Simulation summary

formula	space group	case	method	remark	result	lab value
Mn2PaSe6	C2/m	-	r²SCAN+rVV10	-	average Bader volume of Mn 11.0 Å3; average Bader volume of Pa 19.5 Å3; average Bader volume of Se 29.7 Å3	-
Pt2Te2SeS	Pm, no. 6	-	PBEsol	doubtful: it relaxed to a cell whose proportions differ from the given one's by over 8%	formation energy -0.39 eV/atom	-
CoNiZn2	P4/mmm	-	r2SCAN	-	average Bader charge of Co -0.08 e; average Bader charge of Ni -0.26 e; average Bader charge of Zn 0.17 e	-
beta-germanium nitride	P63/m, no. 176	at 5 GPa	PBEsol	-	lowest ω_opt(Γ) (< 0 if imaginary) 105.1 1/cm; average electronic part of the relative permittivity 5.077; static refractive index n(0) averaged over directions 2.253; linear birefringence (e-ray index minus o-ray index) 0.028	Ge3N4 (Fd-3m) at ambient pressure: refractive index = 2.4 (Brillouin scattering combined with laser ultrasonics)